Computed values

RbCaIrH6 (space group P3m1); r2SCAN, of the electrons alone, at long wavelengths; RI: 1.790; Δn: 0.166
NaSn₂Cl₅ (space group I4/mcm); r2SCAN+rVV10; computed E_g: 3.14 eV
LiNi2Si2 (space group I4/mmm); r²SCAN; density: 4.48 g/cc; cohesive energy per atom: 4.43 eV/atom; DOS(E_F): 0.36 per eV per atom
nitratine (nitrate of soda); LDA; atomic volume: 11.3 A^3/atom; vs measured: volume = 12.28 Å³/atom (diffraction)
rhombohedral LaFeO3 (space group R-3c); revPBE; largest on-site spin moment: 3.560 μB; vs measured: LaFeO3 (Pnma): ordered moment = 4.4 μB (for Fe, at 110 K, by neutron diffraction, on a polycrystal)
Cs2BeSiO4 (space group Cm); r2SCAN+rVV10; shear elastic modulus: 25 GPa; E: 64 GPa
CuZn (space group Fd3̄m); r2SCAN+rVV10; electronic density of states near the Fermi level (within about 0.2 eV): 0.237 states/eV per atom; mean Fermi velocity ⟨v_F⟩: 13.55 10⁵ m/s
sodium monoxide (Na₂O) (space group Fm3̄m), uniaxial strain ∥ [001]: -3%; optB88-vdW; CBM effective mass: 0.34 m_0
bcc columbium; PBEsol; arithmetic mean of the Voigt and Reuss shear moduli: 32.45 GPa; Young's modulus (Voigt–Reuss–Hill average): 91.97 GPa; C11: 270.8 GPa; C12: 141.2 GPa; C44: 19.63 GPa; isotropic Poisson ratio (VRH): 0.417; vs measured: shear modulus = 37.5 GPa (bcc, polycrystal, 298 K, commercial purity), Young's modulus = 104.9 GPa (bcc, polycrystal, 298 K), C11 = 247 GPa (single crystal, 300 K), C12 = 135 GPa (single crystal, 300 K), C44 = 28.73 GPa (bcc, single crystal, 300 K), Poisson's ratio = 0.38
CsGeVO₄ (space group P3m1), gap: G0W0; the Bethe-Salpeter equation (on r2SCAN's bands, from G0W0's gap); computed optical gap (first bright exciton, based on the G₀W₀ band gap): 3.75 eV
Sc₂Rh₅AgB₂ (space group Cmmm); r²SCAN; E_form: -0.68 eV/atom
CsNaCdTe₂ (space group I4̄m2); r2SCAN+rVV10; atomic volume: 35.6 A^3/atom